DFT results

At the DFT (r2SCAN) level, Heusler Ru2MnGa shows a magnetic moment per atom of 0.00 Bohr magnetons per atom.
According to DFT (LDA), ZrTa2AlC2 (P63mc) (remark: doubtful: it includes the strain energy of another functional's geometry) has a ΔHf of -0.68 eV per atom.
At the DFT (r2SCAN) level, MgPdInSn (P3m1) shows a width of the energy range where the principal components of Re ε differ in sign of 0.00 eV and an avg. Im ε_inter for λ from 800 to 2500 nm of 18.
At the r²SCAN with spin–orbit coupling level, SrPtF6 (R-3) shows a valence-band ΔSO of 0.69 eV, a valence-band spin splitting of 0.00 meV, a spin-splitting parameter α of the valence band of 0.00 eV Å, a conduction band spin-splitting energy of 0.00 meV and a conduction-band spin-splitting coefficient α of 0.00 eV Å.
According to r²SCAN+rVV10, C12H10Cl2HgN2O4 (P-1) has an a-axis hole mass mh,a of 0.72 m_e.
According to r²SCAN+U (on a learned potential's structures, which DFT didn't relax again where its forces were small, with any size correction from that potential's own relaxations), knebelite (MnFeSiO4) (ion: Cu, by: interstitial, directions: 1) has a lowest energy barrier for long-range migration of interstitial Cu of 1.073 eV.
At the r²SCAN+rVV10 shifted to the HSE06 gap level, C10H10O6 (C2/c) shows a long-wavelength limit of the optical refractive index n∞ of 1.78, an ion-clamped dielectric constant of 3.17, a refractive index at 589 nm of 1.85, a long-wavelength birefringence of 0.424, a Δn(589 nm) of 0.520 and a νd of 11.
At the r²SCAN+rVV10 level, a hole trapped by its own lattice distortion in Ta2Sb2S7 (Imm2) (remark: no self-trapped carrier was found) shows a polaron stabilization energy of 0.00 eV.
According to HSE06 with spin–orbit coupling, C11b WSi2 has an undoped Seebeck coefficient at 300 K of 0 uV/K, an undoped Seebeck coefficient at 600 K of 0 uV/K and an undoped Seebeck coefficient at 900 K of 0 uV/K.
At the r²SCAN+U level, NiMn4O8 (C2/m) (temperature: 300 K) shows a phonon thermal conductivity of 15 W m-1 K-1, a phonon thermal conductivity of the isotopically pure crystal of 15 W m-1 K-1, a lattice thermal conductivity κL for 100 nm grains of 9.1 W m-1 K-1, a lattice thermal diffusivity of 5.4 mm²/s, a CV/V of 2.67 MJ/(m³ K) and a Cv-weighted anharmonic phonon linewidth as % of frequency of 1.1.
According to r²SCAN+U, ScPuO4 (R-3m) has a magnetic moment per atom of 0.50 Bohr magnetons per atom.
According to r²SCAN+U shifted to the HSE06 gap, InTiF5 (Immm) has a calculated absorption threshold measured from the band-gap energy of 0.64 eV, a photon energy at which the direct absorption coefficient reaches 10 μm⁻¹ of 3.20 eV, a direct contribution to the absorption coefficient at 589 nm of 0.00 per μm and a photovoltaic efficiency limit of a 0.5 μm film from direct optical transitions of 3.0 %.
At the PET-MAD-S 1.6+D3(BJ) (machine-learned potential) level, a (110) slab of FrTlCl3 (Fm-3m) (15.6 Å thick layer) shows a surface energy per unit area of 0.21 J m-2.
At the DFT (r2SCAN) level, MnPt3Ge (P-1) shows a calculated band-gap energy of 0.00 eV.
According to r²SCAN+U, Cs2Ni(SO4)2·6H2O (P21/c) has a V/N of 11.5 Å^3/atom.
As measured, Mg0.25Zn0.75O (alloy, wurtzite, P63mc) has a band gap of 3.8 eV (film, 300 K, optical absorption). At the MN15 level, MgZn3O4 (P-43m) (-1.5% axial strain in the [001] direction) shows a calculated band-gap energy of 4.76 eV.
At the hybrid DFT (HSE06) level, LiMgLaPd2 (I-4m2) (-0.8% uniaxial strain along [100]) shows a wavenumber of the lowest-lying optical phonon at the Brillouin zone centre (negative if imaginary) of 80.35 cm-1.
At the DFT (r2SCAN) level, NaBa3IrO6 (R-3c) shows a square root of the per-axis mean-square displacement (MSD) of Na at 298 K of 0.101 angstrom, a square root of the per-axis mean-square displacement (MSD) of Ba at 298 K of 0.083 angstrom, a square root of the per-axis mean-square displacement (MSD) of Ir at 298 K of 0.061 angstrom and a square root of the per-axis mean-square displacement (MSD) of O at 298 K of 0.089 angstrom.
At the DFT (r2SCAN) level, CaPdZn11 (C2/m) shows an imaginary dielectric function ε2 (interband only) at 0.5 eV of 153, an imaginary dielectric function ε2 (interband only) at 0.75 eV of 80, an imaginary dielectric function ε2 (interband only) at 1 eV of 45, an imaginary dielectric function ε2 (interband only) at 1.25 eV of 32, an imaginary dielectric function ε2 (interband only) at 1.5 eV of 26 and an imaginary dielectric function ε2 (interband only) at 2 eV of 18.
According to DFT (r2SCAN), a (001) slab of AgBF4 (Pnma) (F-terminated, with F and Ag beneath, from the bulk band edges) has an E_vac − E_VBM of 7.77 eV.
According to DFT (r2SCAN), Cu3Ga2(SeO3)6 (P21/c) has a B/G ratio of 1.92, a vl of 4.65 km s⁻¹, a transverse sound velocity of 2.58 km s⁻¹, a mean acoustic wave velocity of 2.87 km s⁻¹, a Debye characteristic temperature of 363 K and a κ_min of 0.98 W m-1 K-1.
At the DFT (r2SCAN) level, LaIn2Ga2 (I4/mmm) shows a volume-normalised absorption cross-section of a small spherical particle in water over 400–700 nm of 11 μm²/μm³ and a volume-normalised absorption cross-section of a small spherical particle in water over 700–1350 nm of 3.8 μm²/μm³.
At the r²SCAN+rVV10 level, KBeSbSe3 (P21/m) shows an average Bader charge of K of 0.81 e, an average Bader charge of Be of 1.63 e, an average Bader charge of Sb of 1.08 e and an average Bader charge of Se of -1.17 e.
According to DFT (r2SCAN), amorphous Co59Fe30Nb11 (remark: a learned potential made the glass) has a specific mass of 8.53 g/cm3.